First-principles data

Crystal	Symmetry	Case	Method	Remark	Result	experimental value
PdMg8	I4/mmm, No. 139	(110) facet, terminated by 2 Mg, with Mg beneath	r2SCAN	-	surface energy σ 0.66 J/m²	-
C15 LuRh2	Fd-3m	-	r2SCAN	-	phonon energy at 50% accumulation of the 77 K electrical resistivity 12 meV	-
CaB2Se6	Cmce	-	r²SCAN+SOC	-	spin splitting of the valence band 0.00 meV; linear spin-splitting coefficient for holes 0.00 eV Å; conduction-electron spin splitting 0.00 meV; conduction-band spin-splitting coefficient α 0.00 eV Å	-
Ba3RhZn	Pmmn	-	r²SCAN+rVV10	-	5p orbital population per Ba atom (occupied states) 6.0; Ba 5p-band center vs. E_F (occupied states) -14.18 eV; 4d orbital population per Rh atom (occupied states) 9.0; Rh 4d-band center vs. E_F (occupied states) -1.88 eV; 3d orbital population per Zn atom (occupied states) 10; Zn 3d-band center vs. E_F (occupied states) -7.27 eV	-
BaMgSe2O8	R-3, No. 148	n-type carriers	HSE06+SOC	-	thermoelectric power at 900 K and a carrier density of 1e+18 cm⁻³ -554 μV/K; thermoelectric power at 900 K and a carrier density of 1e+19 cm⁻³ -357 μV/K; thermoelectric power at 900 K and a carrier density of 1e+20 cm⁻³ -172 μV/K	-
Mn4HfTi	P-3m1, No. 164	-	PBEsol	-	volume per atom 12.8 Å³ per atom	-
Pt2Pd6Zr	C2/m, No. 12	-	r2SCAN	-	worst-axis ρ_0λ 15.0 ×10⁻¹⁶ Ω m²	-
InMg2Y2	R-3m, No. 166	-	r2SCAN	-	Drude plasma frequency 3.63 eV; √⟨v_F²⟩ 3.89 ×10⁵ m/s; bulk resistivity × electron mean free path 15.7 ×10⁻¹⁶ Ω m²; ħω_p,min 3.49 eV; maximum plasma energy ħω_p 3.89 eV; electrical resistivity times electron mean free path (ρ·λ) for transport along the best axis 13.6 ×10⁻¹⁶ Ω m²	-
Cu3MgCa2	R-3m, No. 166	-	r2SCAN	metallic, and in good metals electrons carry most of the heat	B/G 2.18; longitudinal wave speed c_L 4.54 km/s; v_t 2.43 km/s; mean acoustic wave velocity 2.71 km/s; θ_D 300 K; κ_min 0.73 W/(m·K)	-
AgSb2As	P4mm, No. 99	-	r2SCAN	-	r.m.s. velocity on the Fermi surface 9.52 10⁵ m/s; ħω_p,a 6.17 eV; plasma energy along the b direction 6.17 eV; plasma frequency along the c axis 5.40 eV	-
VBaN3	P21/m, No. 11	-	r2SCAN	-	nearest-neighbour spacing d(N–N) 1.32 angstrom; minimum vanadium–nitrogen bond distance d_min 1.75 angstrom; minimum barium–nitrogen bond distance d_min 2.76 angstrom	-
MoZnO2	R-3m	-	PBEsol	-	E_form -1.34 eV atom⁻¹	-
orthorhombic NaNH2	-	-	r2SCAN	-	static dielectric constant ε_0 5.0	-
PuP2O6F2	C2/m, No. 12	-	r²SCAN+rVV10	-	μ_Pu 3.54 Bohr magnetons	-
Hf2GeSb	R3m, No. 160	neutral vacant Ge site, relative to the pure elements, supercell of 28 atoms	r2SCAN	-	formation energy E_f 3.05 eV	-
InCu14Co	Amm2, No. 38	-	r2SCAN	-	magnetization M 0.00 μB/atom	-
FeLiGe2O6	C2/c, No. 15	-	r²SCAN+U	-	largest atomic magnetic moment 3.98 Bohr magnetons; magnetization 0.00 T; magnetic energy difference ΔE = E_other − E_FM (lowest-energy other order) -10 meV per magnetic atom	FeLiGe2O6 (P21/c): ordered moment 4.48 μB (for Fe, at 1.5 K, by neutron diffraction)
SrBeUN3	P21/m	-	r2SCAN	-	volume per atom 14.5 Å³ per atom	-
BaTiNiP2	I-4m2	-	r2SCAN	-	5p orbital population per Ba atom (occupied states) 6.0; centroid of the occupied Ba 5p PDOS (E_VBM = 0) -14.08 eV; 3d orbital population per Ti atom (occupied states) 3.0; centroid of the occupied Ti 3d PDOS (E_VBM = 0) -2.52 eV; 3d orbital population per Ni atom (occupied states) 8.9; centroid of the occupied Ni 3d PDOS (E_VBM = 0) -1.82 eV	-
SnNiTh	F-43m, No. 216	-	Boltzmann equation in r²SCAN	-	wave-like tunneling fraction of the lattice thermal conductivity at 300 K from the Boltzmann transport equation with r2SCAN 1.76 %; ratio of largest to smallest principal lattice thermal conductivity at 300 K from the phonon Boltzmann equation at the r²SCAN level 1.00; 300 K lattice thermal conductivity (LTC) in the lowest-κ direction from r2SCAN Boltzmann transport calculations 6.58 W/(m·K); average phonon linewidth-to-frequency ratio at 300 K from the Boltzmann transport equation with r2SCAN 1.20 %; isotropic average of the lattice thermal conductivity tensor at 300 K (Boltzmann transport, r2SCAN meta-GGA) 6.58 W/(m·K)	-
In2AgCo2Pd3	R3m, No. 160	-	PBEsol+DMFT	-	maximum long-time d-shell magnetic moment in the paramagnetic phase 1.928 Bohr magnetons; maximum equal-time d-shell moment 1.997 Bohr magnetons	-
Ta3WTi2C6	P-1	neutral Ta vacancy (site 1 of 2), 24-atom cell, from the pure elements	HSE06	doubtful: it includes the strain energy of another functional's geometry	formation energy E_f 5.58 eV	-
FeSrOSe	Pnma, No. 62	-	r2SCAN	-	separation of the two highest valence bands in the VBM spin channel 0.00 eV	-
Bi4As2Te3	P-3m1, No. 164	-	the study of doping limits (r²SCAN+rVV10, against HSE06's band edges)	-	n-type pinning energy below the CBM 0.05 eV; E_F − E_V at the p-type doping limit 0.24 eV	-